DFT results

[GGA-PBEsol] CsPdH3 (space group P63/mmc): lowest ω_opt(Γ) (< 0 if imaginary) = 33.26 cm^-1
[r²SCAN] Ba3CaSn3 (space group Cmcm): Im ε_inter at ħω = 0.5 eV = 5.8, Im ε_inter at ħω = 0.75 eV = 6.3, Im ε_inter at ħω = 1 eV = 13, Im ε_inter at ħω = 1.25 eV = 16, Im ε_inter at ħω = 1.5 eV = 14, Im ε_inter at ħω = 2 eV = 18
[HSE06 + spin-orbit coupling] Ag2SiTe2Se (space group Cmc21): undoped Seebeck coefficient at 600 K = -572 μV K⁻¹, undoped Seebeck coefficient at 900 K = -288 μV K⁻¹
[r2SCAN+rVV10] rhombohedral K4NdAc3S8 (space group R-3m, No. 166): average Bader volume of K = 21.7 Å3, average Bader volume of Nd = 19.9 Å3, average Bader volume of Ac = 25.0 Å3, average Bader volume of S = 37.1 Å3
[r²SCAN] orthorhombic yttrium orthoferrite (YFeO3) (space group Imma, No. 74): cell volume per atom = 11.4 Å³ per atom [experiment: YFeO3 (Pnma): volume 11.19 Å³/atom (diffraction)]
[r²SCAN] tetragonal Co2Ni9Ir (space group P4/mmm, No. 123): μ_Co = 2.05 μB, μ_Ir = 0.73 μB
[MACE-MPA-0 (machine-learned potential)] trigonal Rh5Co7 (space group P3m1, No. 156): bulk modulus = 224 GPa
[r²SCAN] tetragonal Sr2MgZn4Si3 (space group P-4m2, No. 115) (remark: metallic, and in good metals electrons carry most of the heat): ratio of bulk to shear moduli (K/G) = 1.34, longitudinal elastic wave velocity (v_l) = 5.31 km s⁻¹, transverse sound velocity = 3.25 km s⁻¹, v_m = 3.59 km s⁻¹, Θ_D = 395 K, minimal lattice thermal conductivity (k_min) = 0.90 W/m-K
[HSE06 + spin-orbit coupling] orthorhombic BaZn2O3 (space group Immm, No. 71), valence-band holes: thermopower S with 1e+18 carriers/cm³ at room temperature = 616 μV K⁻¹, thermopower S with 1e+19 carriers/cm³ at room temperature = 418 μV K⁻¹, thermopower S with 1e+20 carriers/cm³ at room temperature = 226 μV K⁻¹, thermopower S with 1e+21 carriers/cm³ at room temperature = 64 μV K⁻¹
[r²SCAN] orthorhombic HfIrAl (space group Pnma, No. 62): elastic constant C11 = 236 GPa, elastic constant C12 = 141 GPa, elastic constant C13 = 138 GPa, elastic constant C22 = 272 GPa, elastic constant C23 = 136 GPa, elastic constant C33 = 264 GPa
[r²SCAN] triclinic PrMoO4Br (space group P-1, No. 2): elastic constant C11 = 110 GPa, elastic constant C12 = 27.4 GPa, elastic constant C13 = 41.6 GPa, elastic constant C22 = 127 GPa, elastic constant C23 = 20.6 GPa, elastic constant C33 = 103 GPa
[HSE06+D3] monoclinic C6H6IP (space group P21/m, No. 11): theoretical E_g = 3.64 eV